Simulation summary

[SevenNet-0 (machine-learned potential)] ordered Al0.5Ga0.5N (R-3m, no. 166): volume = 8.9 Å³ per atom
[DFT (r2SCAN)] YSc2Sn (P4/mmm, no. 123): volume = 25.0 Å³ per atom
[AM05] HfIn (P4/nmm, no. 129): volume = 22.0 Å³ per atom
[DFT (LDA)] ScGaZnO4 (R3m), +1.5% biaxial strain in the (0001) plane: volume = 11.2 Å³ per atom
[DFT (r2SCAN)] ordered Sr0.5Ca0.5Au2In (R-3m, no. 166): volume = 23.8 Å³ per atom
[r²SCAN+rVV10] RbCeFeS3 (Cmcm): volume = 26.3 Å³ per atom
[DFT (r2SCAN)] Y2PdGe (P2_1/m, no. 11): volume = 23.0 Å³ per atom
[DFT (r2SCAN)] TiGeSe4 (I4_1/a, no. 88): volume = 21.6 Å³ per atom
[DFT (r2SCAN)] Ti6Ni7Ga16 (Fm-3m, no. 225): volume = 14.0 Å³ per atom
[DFT (r2SCAN)] Ce3CoAlS7 (P6_3, no. 173): volume = 21.8 Å³ per atom
[DFT-PBEsol] Cr3Co13 (Amm2, no. 38) (remark: doubtful): volume = 10.3 Å³ per atom
[DFT (r2SCAN)] Ni7Al (Fm-3m, no. 225): volume = 10.8 Å³ per atom
[SevenNet-0 (machine-learned potential)] SrRh2O6 (P-31m, no. 162): volume = 14.3 Å³ per atom
[DFT-PBEsol] Rb2SrF2I2 (I4/mmm, no. 139): volume = 31.1 Å³ per atom
[DFT (r2SCAN)] NiGe3 (P-3m1, no. 164): volume = 17.6 Å³ per atom
[MACE-MPA-0 (machine-learned potential)] GdAgOSe (P4/nmm, no. 129): volume = 18.9 Å³ per atom
[r²SCAN+rVV10] In4Bi3Sb (I-42m, no. 121): volume = 37.0 Å³ per atom
[SG4] ScAgCuIn (F-43m, no. 216), under biaxial strain of -1% in the (001) plane: volume = 17.2 Å³ per atom
[DFT-PBEsol] Ag2SnSe2Te (Cmc21): volume = 28.6 Å³ per atom
[DFT (LDA)] MgC2 (P4_2/mnm, no. 136): volume = 12.2 Å³ per atom
[DFT (r2SCAN)] Sr3SiO (Imma): volume = 25.7 Å³ per atom; vs expt.: Sr3SiO (Pnma): volume = 25.54 Å³/atom (diffraction)
[DFT (r2SCAN)] LaY2Co2B2N3 (I4/mmm, no. 139): volume = 12.7 Å³ per atom
[DFT (r2SCAN)] Au2Al2SSe3 (C2): volume = 23.7 Å³ per atom
[DFT (r2SCAN)] Ca3Ir2Zn (R-3c): volume = 24.1 Å³ per atom